With B3LYP, we obtain for rock-salt EuO an elastic modulus C33 of 173 GPa, an elastic modulus C44 of 57.0 GPa and an elastic modulus C66 of 57.0 GPa. As measured, it has a C44 of 54.2 GPa (78 K).
Calculations on Pm-3m SrHg(110) on I4/mmm TiH2(101) with r2SCAN+rVV10 yield a work of separation of 1.21 J m⁻², a minimum interfacial distance of 2.26 Å and a contact potential difference of -1.34 eV.
With DFT-r2SCAN, we obtain for PdRhTa in #107 an EFG tensor eigenvalue V_zz for Pd of -9.33 ×10²¹ V/m², an asymmetry parameter of the electric field gradient at Pd of 0.00, a Pd quadrupolar coupling constant C_Q (absolute value) of 149 MHz and a Pd NQR frequency ν_NQR (highest line) of 44.7 MHz.
Calculations on a Pd2BaS4(001) slab in #11 (terminated by a half-occupied layer of Ba2S2, with S beneath) with DFT-r2SCAN yield a half the trace of the surface stress tensor (tensile positive) of 0.0 N/m.
With r2SCAN+rVV10, we obtain for Nb3Te4 in #176 a magnetization M of 0.0 μB/atom.
Calculations on a vacant sodium site (Va_{Na}) in SmNaSe2 in #166 (under the most favorable growth conditions for the defect) with r2SCAN+rVV10 with HSE06 band edges (remark: further charges may be stable) yield a formation energy E_f of the defect with charge +1 for a Fermi level at the top of the valence band of 1.92 eV, a formation energy E_f of the defect with charge 0 for a Fermi level at the top of the valence band of 1.77 eV and a formation energy E_f of the defect with charge -1 for a Fermi level at the top of the valence band of 1.83 eV.
With DFT-r2SCAN, we obtain for a VTiGe(111) slab in #129 an E_surf of 2.0 J m⁻².
Calculations on Ti6SiC2 in P-6 with revTPSS (remark: doubtful: it includes the strain energy of another functional's geometry) yield a formation energy per atom of -0.6 eV/atom.
Calculations on LaTiO2N in Imma with DFT-r2SCAN yield a nearest-neighbour bond length d(Ti–O) of 1.98 Å, a nearest-neighbour bond length d(Ti–N) of 2.02 Å and a nearest-neighbour bond length d(La–N) of 2.44 Å.
Calculations on TaPrO4 in #14 with DFT-r2SCAN yield a formation energy per atom of -3.5 eV/atom.
With DFT-r2SCAN, we obtain for AuBa4 in #221 a DOS near E_F (about ±0.2 eV) of 0.815 states/eV per atom, a direction-averaged ω_p of 1.930 eV and a directionally averaged resistivity–mean free path product of 55.33 10⁻¹⁶ Ω m².
With r2SCAN+U, we obtain for CoZn2TeO6 in #15 an elastic shear modulus of 54 GPa and an elastic modulus of 146 GPa.
With DFT-r2SCAN, we obtain for the oxygen self-interstitial paired with a tin atom occupying a hafnium lattice site (O_{i}–Sn_{Hf}) in monoclinic HfO2 (remark: the host may rearrange around Sn_Hf–O_i(-4)) a (4-/2-) defect level above the top of the valence band of 3.91 eV.
Calculations on chalcopyrite MgGeP2 (001) on tetragonal InGaP2 (001) [zincblende (100)] with r2SCAN+rVV10 with HSE06 band edges (remark: not checked against measurements) yield a valence band discontinuity ΔE_v (positive if higher in MgGeP2) of -0.31 eV and a conduction band discontinuity ΔE_c (positive if higher in MgGeP2) of 0.00 eV.
Calculations on AuTl2Br5 in #12 with r2SCAN+rVV10 yield a mean Bader basin volume V_Bader of Tl of 30.4 Å^3, a mean Bader basin volume V_Bader of Au of 22.8 Å^3 and a mean Bader basin volume V_Bader of Br of 33.1 Å^3.
Calculations on Pd2Pt in I4/mmm with DFT-r2SCAN yield a density of electronic states at ε_F of 1.36 per eV per atom.
With DFT-r2SCAN, we obtain for GaPt3 in #127 a formation energy per atom of -0.5 eV/atom. Experimentally, GaPt3 (Pm-3m) has a formation enthalpy of -165 kJ/mol (powder, direct synthesis calorimetry at 1373 K).
With r2SCAN+U and HSE06, we obtain for CaFeSnP3O12 in #161 an elastic tensor component C11 of 218 GPa, an elastic tensor component C12 of 99.2 GPa, an elastic tensor component C13 of 92.8 GPa, an elastic tensor component C33 of 197 GPa, an elastic tensor component C44 of 58.5 GPa and an elastic tensor component C14 of -2.7 GPa.
Calculations on SnZnTi in #38 with DFT-r2SCAN yield an atomic volume of 18 Å³ per atom.
Calculations on BaV2O10P2 in #14 with r2SCAN+U yield a dE_g/dP of -3.9 meV/GPa, a calculated change in band gap per unit volumetric strain of 0.30 eV, a calculated change in the smallest direct energy gap per unit volumetric strain of 0.32 eV, a slope of ln(magnetic moment) vs. ln(volume) of 0.23 and an incompressibility K of 77.5 GPa.
With DFT-r2SCAN, we obtain for Ga5CuO8 in #216 (at a temperature of 600 K) a 50% thermal conductivity accumulation frequency of 59 cm^-1 and a 90% thermal conductivity accumulation frequency of 353 cm^-1.
With DFT-r2SCAN, we obtain for Al9Ru5Y2 in #139 a Bader partial charge averaged over Y sites of 1.53 e, a Bader partial charge averaged over Ru sites of -3.15 e and a Bader partial charge averaged over Al sites of 1.41 e.
With DFT-r2SCAN, we obtain for ZnIrScY in #216 a reflectance at 450 nm of 37 %, a reflectance at 550 nm of 32 %, a reflectance at 633 nm of 38 % and a reflectance at 650 nm of 39 %.
Calculations on ordered Hf2.5Zr0.5Cu5 in #107 with DFT-PBEsol yield an atomic volume of 15 Å³ per atom.
With r2SCAN+rVV10, we obtain for C8H4N8 in #4 a dE_g/dP of -41.5 meV/GPa, a calculated change in band gap per unit volumetric strain of 0.52 eV, a calculated change in the smallest direct energy gap per unit volumetric strain of 0.44 eV and an incompressibility K of 12.6 GPa.
Calculations on Lu2NS in #194 with DFT-r2SCAN yield a N quadrupolar coupling constant C_Q (absolute value) of 0.066 MHz, a N NQR frequency ν_NQR (highest line) of 0.049 MHz, an EFG tensor eigenvalue V_zz for S of 3.32 ×10²¹ V/m², an asymmetry parameter of the electric field gradient at S of 0.00, a S quadrupolar coupling constant C_Q (absolute value) of 5.56 MHz and a S NQR frequency ν_NQR (highest line) of 2.78 MHz.
With DFT-r2SCAN, we obtain for EuCsP4O12 in #14 a calculated electronic band gap of 0.7 eV.
Calculations on the hexagonal Nb2AlC (0001)/orthorhombic AlGaN2 (100) [wurtzite (11-20)] interface with r2SCAN+rVV10 yield a minimum interfacial distance of 2.17 Å and an interfacial dipole of 0.654 eV.
With DFT-r2SCAN, we obtain for Hg2SrO2Cl2 in #14 a r.m.s. amplitude of vibration of oxygen parallel to the a axis at 298 K of 0.106 Å, a square root of the b-axis mean-square displacement of O at 298 K of 0.116 Å, an rms vibrational amplitude of oxygen in the c direction at 298 K of 0.112 Å, a r.m.s. amplitude of vibration of chlorine parallel to the a axis at 298 K of 0.135 Å, a square root of the b-axis mean-square displacement of Cl at 298 K of 0.133 Å and an rms vibrational amplitude of chlorine in the c direction at 298 K of 0.127 Å.
With DFT-HSE06, we obtain for a fluorine atom occupying a selenium lattice site (F_{Se}) in ordered CaSe0.2S0.8 in #12 a (0/+) defect level above the top of the valence band of 3.18 eV and a (0/+) defect level below the bottom of the conduction band of 0.05 eV.
Calculations on RhLa3 in #62 with DFT-r2SCAN yield an EFG tensor eigenvalue V_zz for Rh of 11.7 ×10²¹ V/m² and an asymmetry parameter of the electric field gradient at Rh of 0.05.
Calculations on C15H12FN3O in P21 with r2SCAN+rVV10 yield an electron effective mass of 5.50 mₑ.